Experimental results

Q: What unit cell volume has been measured for NaN3 (CsCl2I type, R-3m, hexagonal axes, 12 atoms per cell)?
A: 174.2 Å³, or 14.52 Å³ per atom.

Task: give the experimental result for Al2Y3 (P42/mnm, 20 atoms per cell).
Answer: unit cell volume 519.2 Å³, or 25.96 Å³ per atom

Task: give the experimental result for Po (simple cubic, Pm-3m, 1 atom, 298 K).
Answer: unit cell volume 37.49 Å³, or 37.49 Å³ per atom

Task: give the experimental result for LaC2 (β, cubic, Fm-3m, 12 atoms per cell, high-temperature phase, above 1750 C).
Answer: unit cell volume 216 Å³, or 18.00 Å³ per atom

Q: What unit cell volume has been measured for NbN (alloy, Fm-3m, Z = 4)?
A: 83.97 Å³, or 10.50 Å³ per atom.

Task: give the experimental result for Ba3CrO5 (I4/mcm, Z = 4, Guinier powder XRD).
Answer: unit cell volume 622.5 Å³, or 17.29 Å³ per atom

Task: give the experimental result for CeCr2Si2C (P4/mmm, 6 atoms per cell, polycrystal, powder XRD).
Answer: unit cell volume 85.45 Å³, or 14.24 Å³ per atom

Q: What unit cell volume has been measured for BePd (CsCl type, Pm-3m, 2 atoms per cell)?
A: 22.19 Å³, or 11.09 Å³ per atom.

Q: What unit cell volume has been measured for Nb3Sn (A15, Pm-3n, 8 atoms per cell, 298 K)?
A: 148.3 Å³, or 18.54 Å³ per atom.

Q: What unit cell volume has been measured for C12H13Fe2NO6S2 (P-1, Z = 2, 150 K, diffraction)?
A: 861.6 Å³, or 11.97 Å³ per atom.

Q: What unit cell volume has been measured for PtPo2 (Cd(OH)2 type, P-3m1, 3 atoms per cell)?
A: 81.77 Å³, or 27.26 Å³ per atom.

Q: What unit cell volume has been measured for CaO (fcc, Fm-3m, Z = 4, 298 K)?
A: 111.3 Å³, or 13.91 Å³ per atom.

Task: give the experimental result for CuI (sphalerite, F-43m, 8 atoms per cell, 300 K).
Answer: unit cell volume 221.7 Å³, or 27.71 Å³ per atom

Task: give the experimental result for Na2MgGaF7 (Imma, 44 atoms per cell, powder).
Answer: unit cell volume 539.8 Å³, or 12.27 Å³ per atom

Q: What unit cell volume has been measured for Be2SiO4 (phenacite, R-3, hexagonal axes, Z = 18, 298 K, X-ray diffraction)?
A: 1112 Å³, or 8.82 Å³ per atom.

Task: give the experimental result for Ca5P3O12F (P63/m, Z = 2, diffraction).
Answer: unit cell volume 523.6 Å³, or 12.47 Å³ per atom